Calculations on monoclinic wolframite-type CuWO4 (P2/c) (+3% biaxial strain in the (010) plane) with HSE06 (remark: not the ground state; without LO-TO splitting) yield a highest zone-center phonon frequency of 959 cm⁻¹. Experimentally, unstrained CuWO4 (P-1) has a highest zone-centre phonon of 905.9 cm⁻¹ (single crystal, Raman scattering). With GFN1-xTB (tight binding), we obtain for cooperite (PtS) (-0.5% axial strain in the [100] direction) (remark: without LO-TO splitting) a highest zone-center phonon frequency of 370 cm⁻¹. With GGA-PBEsol, we obtain for In$_{5}$Ga (C2/m) (remark: without LO-TO splitting) a highest zone-center phonon frequency of 128 cm⁻¹. With MACE-MPA-0 (machine-learned potential), we obtain for Al3P2As (Cm) (remark: without LO-TO splitting) a highest zone-center phonon frequency of 427 cm⁻¹. Calculations on AgBiMo$_{4}$O$_{14}$ (I4) with r²SCAN (remark: has imaginary modes; without LO-TO splitting) yield a highest zone-center phonon frequency of 977 cm⁻¹. With r²SCAN+rVV10, we obtain for Cs$_{6}$AlSb$_{3}$ (P2$_{1}$/m) (remark: without LO-TO splitting) a highest zone-center phonon frequency of 319 cm⁻¹. With r²SCANh, we obtain for BaErAgS$_{3}$ (C2/m) (remark: without LO-TO splitting) a highest zone-center phonon frequency of 295 cm⁻¹. With PET-OMat-S (machine-learned potential), we obtain for HfNb$_{5}$ (Cmmm) (lattice fixed to that of TaNb$_{5}$) (remark: without LO-TO splitting) a highest zone-center phonon frequency of 190 cm⁻¹. With HSE06, we obtain for HfTiAl2 (P4/mmm) (remark: without LO-TO splitting) a highest zone-center phonon frequency of 313 cm⁻¹. Calculations on D019 WCo$_{3}$ (P6$_{3}$/mmc) (-2% axial strain in the [0001] direction) with PET-OMat-S (machine-learned potential) (remark: without LO-TO splitting) yield a highest zone-center phonon frequency of 321 cm⁻¹. Calculations on γ-GeSe (P63mc) with LDA (remark: without LO-TO splitting) yield a highest zone-center phonon frequency of 259 cm⁻¹. Experiment gives it a highest zone-centre phonon of 269 cm⁻¹ (gamma, hexagonal layered, Raman spectroscopy). Calculations on GaSe (Pnnm) with r²SCANh (remark: without LO-TO splitting) yield a highest zone-center phonon frequency of 303 cm⁻¹. In the lab, GaSe (P-6m2) shows a highest zone-centre phonon of 306 cm⁻¹ (Raman). With r²SCAN, we obtain for In$_{2}$WO$_{6}$ (P4$_{2}$/mnm) (remark: without LO-TO splitting) a highest zone-center phonon frequency of 844 cm⁻¹. Calculations on BaIrF$_{6}$ (R$\bar{3}$) with r²SCAN (remark: without LO-TO splitting) yield a highest zone-center phonon frequency of 616 cm⁻¹. With GFN1-xTB (tight binding), we obtain for SiGe (P3m1) (+4.5% biaxial strain in the (0001) plane, other dimensions held) (remark: without LO-TO splitting) a highest zone-center phonon frequency of 295 cm⁻¹. Experiment gives Si0.5Ge0.5 (diamond-type random alloy, Fd-3m) a highest zone-centre phonon of 490 cm⁻¹ (film, 300 K, Raman scattering). With MACE-MPA-0 (machine-learned potential), we obtain for AgBi2AsS2 (I-4m2) (at 1 GPa) (remark: without LO-TO splitting) a highest zone-center phonon frequency of 230 cm⁻¹. Calculations on YScAu$_{2}$Ge$_{2}$ (P3m1) (under biaxial strain of +1.6% in the (0001) plane) with PET-OMat-S (machine-learned potential) (remark: without LO-TO splitting) yield a highest zone-center phonon frequency of 219 cm⁻¹. Calculations on defect stannite ZnGa$_{2}$Se$_{4}$ with GGA-PBEsol (remark: without LO-TO splitting) yield a highest zone-center phonon frequency of 268 cm⁻¹. Experimentally, ZnGa2Se4 (alloy, I-42m) has a highest zone-centre phonon of 260.4 cm⁻¹ (room-temperature Raman). Calculations on TaMnRh2 (P4/mmm) with GGA-PBEsol (remark: without LO-TO splitting) yield a highest zone-center phonon frequency of 250 cm⁻¹. With HSE06, we obtain for LaCuAuGa$_{2}$ (I$\bar{4}$m2) (remark: without LO-TO splitting) a highest zone-center phonon frequency of 211 cm⁻¹. Calculations on EuMg$_{2}$Bi$_{2}$ (P$\bar{3}$m1) with r²SCAN+rVV10 (remark: without LO-TO splitting) yield a highest zone-center phonon frequency of 222 cm⁻¹. With GGA-PBEsol, we obtain for Sc2VMoGa2 (P-4m2) (remark: without LO-TO splitting) a highest zone-center phonon frequency of 268 cm⁻¹. With GGA-PBEsol, we obtain for La$_{2}$O$_{2}$Se (I4/mmm) (remark: without LO-TO splitting) a highest zone-center phonon frequency of 451 cm⁻¹. With r²SCAN+D3(BJ), we obtain for Sn2S2SeTe (P3m1) (+0.5% uniaxial strain along [1-100]) (remark: without LO-TO splitting) a highest zone-center phonon frequency of 315 cm⁻¹. Calculations on ordered W$_{0.5}$Mo$_{0.5}$O$_{3}$ (Amm2) with r²SCAN (remark: without LO-TO splitting) yield a highest zone-center phonon frequency of 985 cm⁻¹. Calculations on Ag$_{3}$In$_{2}$GaO$_{6}$ (C2/m) with r²SCAN (remark: without LO-TO splitting) yield a highest zone-center phonon frequency of 632 cm⁻¹. With LDA, we obtain for white tin (Sn) (+0.5% axial strain in the [001] direction) (remark: without LO-TO splitting) a highest zone-center phonon frequency of 130 cm⁻¹. Experiment gives unstrained Sn (beta-Sn, body-centred tetragonal, I41/amd) a highest zone-centre phonon of 125.1 cm⁻¹ (300 K, Raman scattering). Calculations on AlB3As4 (R3m) (at 5 GPa) with GGA-PBEsol (remark: without LO-TO splitting) yield a highest zone-center phonon frequency of 700 cm⁻¹. With r²SCAN, we obtain for Sr-celsian (SrAl$_{2}$Si$_{2}$O$_{8}$) (C2/c) (remark: without LO-TO splitting) a highest zone-center phonon frequency of 1102 cm⁻¹. Calculations on CaSnWO$_{6}$ (P$\bar{3}$1c) with r²SCAN (remark: without LO-TO splitting) yield a highest zone-center phonon frequency of 783 cm⁻¹. With PET-MAD-S 1.6 (machine-learned potential), we obtain for ScHfN (P$\bar{6}$m2) (remark: without LO-TO splitting) a highest zone-center phonon frequency of 574 cm⁻¹. Calculations on Ta$_{2}$Ge (I4/mmm) with SOGGA (remark: without LO-TO splitting) yield a highest zone-center phonon frequency of 200 cm⁻¹.